Simulation summary

lithium zinc fluoride LiZnF3 [R3c] | r2SCAN | m* of holes parallel to the (001) plane 3.4 m₀ | effective mass of holes in the c direction 2.4 m₀
Ba2Ag2USe5 [C2/m] | r²SCAN+rVV10 | V/N 28.1 Å^3/atom
europium rhodium hydride Eu2RhH7 [C2/c], 151Eu Mössbauer resonance | r2SCAN | site-averaged isomer shift δIS (rel. to EuF3) -10.8 mm/s
C13H11ClCuN3 [Cmc2_1], V_{H} defect, site 8b at 0.1 0.19 0.55 | HSE06 (remark: further charges may be stable) | (0/-) level relative to the valence band maximum 1.45 eV | (0/-) level's depth below the conduction band minimum 1.02 eV
magnesium lutetium oxide Mg2Lu2O5 [P6_3/mmc] | HSE06 | strong optical absorption onset E_onset at 10 μm⁻¹ 5.957 eV | R at 589 nm 8.465 % | RI at 589 nm 1.821 | 589 nm extinction coefficient 0.000 | RI at 193 nm 2.189 | 193 nm extinction coefficient 0.278
amorphous Sb5Se61S34 | r²SCAN+rVV10 (remark: a learned potential made the glass) | average Z*(S) -0.31 e | average Z*(Sb) 2.55 e | average Z*(Se) -0.03 e
Pd-Pt-Au compound Pd2Pt4Au3 [C2/m] | r2SCAN | theoretical energy band gap 0.00 eV
Nb-Ir-Au-Zn compound NbIrAuZn [P4mm] | r2SCAN | EFG tensor eigenvalue Vzz for Nb 2.47 ×10²¹ V/m² | EFG asymmetry (Nb) 0.00 | unsigned quadrupole coupling constant (QCC) of Nb 19.1 MHz | highest Nb NQR frequency 3.18 MHz | EFG tensor eigenvalue Vzz for Zn 1.22 ×10²¹ V/m² | EFG asymmetry (Zn) 0.00
MgHfAs2 [R3m], (11-20) surface, 5.7 Å film | PBEsol | surface energy σ 1.23 J m⁻²
NH4Li2Be2F7 [Pnma] | r2SCAN | unsigned quadrupole coupling constant (QCC) of Be 0.207 MHz | highest Be NQR frequency 0.112 MHz | EFG tensor eigenvalue Vzz for N -0.36 ×10²¹ V/m² | EFG asymmetry (N) 0.43 | unsigned quadrupole coupling constant (QCC) of N 0.176 MHz | highest N NQR frequency 0.151 MHz
MgSnAsP [I2_12_12_1], at 300 K | r²SCAN+rVV10 | median MFP of heat-carrying phonons 200 nm | thermal-conductivity-weighted median phonon group velocity 2.4 km s⁻¹ | median τph (heat carriers) 83 ps
indium gallium aluminum antimonide In3Ga4AlSb8 [Pm] | PET-OMAD-S (machine-learned potential) | min. optical phonon freq. at Γ (imag. as negative) 24.88 cm-1
La2(SO4)3 (lanthanum(III) sulfate) [R-3c] | r2SCAN | vibrational free energy at 50 K 87 meV atom⁻¹ | vibrational free energy at 100 K 84 meV atom⁻¹ | vibrational free energy at 200 K 70 meV atom⁻¹ | vibrational free energy at 298 K 50 meV atom⁻¹ | vibrational free energy at 600 K -45 meV atom⁻¹ | vibrational free energy at 1000 K -221 meV atom⁻¹
rubidium calcium nickel fluoride Rb2CaNiF6 [Fm-3m] | r²SCAN+U shifted to the HSE06 gap | refractive index in the long-wavelength limit 1.49 | ion-clamped dielectric constant 2.22 | RI at 589 nm 1.50 | νd 93 | absorption threshold for vertical transitions at α = 1 μm⁻¹ 6.93 eV | theoretical absorption edge offset above Eg 0.26 eV
calcium zirconium selenide Ca6ZrSe8 [Fm-3m], -2.25% biaxial strain in the (001) plane | DD-r²SCANH | theoretical energy band gap 3.04 eV
SrCaZrPbO6 [R3], +1.6% uniaxial strain along [1-100] | HSE06 | theoretical direct gap Eg,dir 3.994 eV
strontium tin sulfide Sr2SnS4 [P2_1/m] | HSE06 | V/N 27.4 Å^3/atom; vs measured: Sr2SnS4 (Ama2): volume = 26.61 Å³/atom (diffraction)
Nb12WSn3 [Pmmm] | r2SCAN | Sn 5p PDOS per atom integrated over occupied states 2.8 | DOS-weighted average of E − EF over occupied Sn 5p states -3.24 eV
Fe2GeO4 (iron(II) orthogermanate) [I4_1/a] | HSE06 | theoretical direct gap Eg^dir 2.15 eV; vs measured: Fe2GeO4 (spinel, Fd-3m): optical gap = 2.3 eV (single crystal, approximate, optical absorption edge)
silver zinc gallium selenide AgZn2GaSe4 [I-42m], N_{Se} defect, in the growth that favours it most | r²SCAN with HSE06 band edges (remark: further charges may be stable) | formation energy at the VBM for charge state +1 3.96 eV | formation energy at the VBM for charge state 0 3.43 eV | formation energy at the VBM for charge state -1 3.68 eV
BaCrTeO6 [C2], at 600 K | r2SCAN | frequency below which phonons contribute 50% of κL in 100 nm grains 64 cm-1 | frequency below which phonons contribute 90% of κL in 100 nm grains 307 cm-1
MnAl2O4 (manganese aluminum oxide) [Imma] | r2SCAN | site-averaged Mn spin moment (incl. induced contributions) 4.94 μ_B
Ti2NbSn [P42/mmc], (221) surface | r2SCAN | surface energy σ 1.85 J m⁻²
Sc2TeSe [R-3m] | r2SCAN | real part of the dielectric function at 633 nm -3.0 | imaginary part of the dielectric function at 633 nm 7.0
V-Al compound V3Al2 [C2/c] | r2SCAN | unscreened free-carrier plasma energy ħω_p 2.58 eV | lowest of the three principal unscreened plasma energies 2.27 eV | lowest plasmon frequency 18.63 eV | solar-weighted absorptance of an optically thick sample 41 % | daylight transmission at 10 nm thickness 17 % | width of the energy range where the principal components of Re ε differ in sign 0.00 eV
CaGe2F6 [C2/c] | r2SCAN | unsigned quadrupole coupling constant (QCC) of Ge 86.3 MHz | highest Ge NQR frequency 14.4 MHz
Mg-Pd-Zn compound Mg4PdZn3 [P4/mmm] | r2SCAN | stiffness matrix element C11 79.4 GPa | stiffness matrix element C12 60.0 GPa | stiffness matrix element C13 60.6 GPa | stiffness matrix element C33 71.6 GPa | stiffness matrix element C44 61.9 GPa | stiffness matrix element C66 58.1 GPa
strontium gallium ruthenium oxide Sr4GaRuO8 [Cmmm], at 600 K | r2SCAN | median MFP of heat-carrying phonons 11 nm | thermal-conductivity-weighted median phonon group velocity 3.2 km s⁻¹ | median τph (heat carriers) 2.9 ps
actinium telluride AcTe2 [P4/nmm] | r²SCAN+rVV10 | net magnetic moment μ 0.00 Bohr magnetons per atom
cobalt scandium oxide Co2Sc2O7 [I4_1/a] | r²SCAN+U | m* of holes parallel to the (001) plane 3.3 m₀ | effective mass of holes in the c direction 2.8 m₀
Au2HPS4 [P1] | DD-r²SCANH | theoretical energy band gap 3.73 eV
SrSO4 (strontium sulphate) [P2_1/c] | HSE06 | heat of formation -2.31 eV per atom; vs measured: SrSO4 (celestite, Pnma): formation enthalpy = -346.6 kcal/mol (298 K)